Computed values

Task: estimate the DFT-r2SCAN result for GaCaLiF6 (space group P-31c, #163).
Answer: magnetization M 0.00 Bohr magnetons per atom

Task: estimate the DFT-r2SCAN result for FeCa2LiN2 (space group P4_2/mnm, #136).
Answer: max. atomic moment 2.41 μ_B, volume magnetization μ_0M 0.00 T and energy of the lowest non-ferromagnetic order relative to the ferromagnetic state -1 meV per magnetic atom

Q: What does Tersoff (force field) give for SiGe (space group P-6m2, #187) (ε_biax = -1.2% in the (10-10) plane)?
A: The volume is 20.9 Å³ per atom.

Task: estimate the DFT-r2SCAN result for the (0001) facet of GaInO3 (space group R-3, #148) (19.1 Å thin film).
Answer: surface electron affinity χ 3.92 eV

In experiments on CdIn2Te4 (I-4), the density is 5.88 g/cm³ (tetragonal).
Task: estimate the DFT-PBE result for defect chalcopyrite cadmium indium telluride (space group I-4, #82).
Answer: crystallographic density D_x 5.43 g/cm³, energy relative to the most stable decomposition products -18 meV atom⁻¹ and cohesion energy 2.53 eV/atom

In the lab, PbSe (Fm-3m) shows a bulk modulus of 50 GPa.
Task: estimate the DFT-PBEsol result for rock-salt lead selenide (space group Fm-3m, #225).
Answer: bulk modulus B_0 54 GPa

Q: What does DFT-PBEsol give for D022 vanadium trialuminide?
A: The average band velocity magnitude at E_F is 2.139 10⁵ m/s.

As measured, RaS (Fm-3m) has a density of 6.03 g/cm³.
Q: What does DFT-PBE give for NaCl-type radium sulfide?
A: The crystallographic density D_x is 5.89 g/cm³ and the cohesion energy is 4.16 eV/atom.

In the lab, SiO2 (P41212) shows a bulk modulus of 11.5 GPa (single crystal, X-ray diffraction under pressure).
Q: What does PET-OMAD-S (machine-learned potential) give for α-cristobalite silica (space group P4_12_12, #92)?
A: The bulk modulus B_0 is 12 GPa.

Q: What does DFT-PBE give for B1 calcium selenide?
A: The m_e* is 0.38 mₑ.

Task: estimate the r2SCAN+rVV10 result for LiCs4Cl5 (space group P4/m, #83).
Answer: crystallographic density D_x 3.68 g/cm³, energy relative to the most stable decomposition products 53 meV atom⁻¹ and cohesion energy 3.38 eV/atom

Task: estimate the G0W0@r2SCAN result for Rb2NiCl6 (space group Fm-3m) (start: r²SCAN).
Answer: minimum direct G0W0 band gap (r2SCAN starting point) 2.59 eV and energy difference between the lowest direct and fundamental quasiparticle gaps (G₀W₀, r²SCAN starting point) 0.03 eV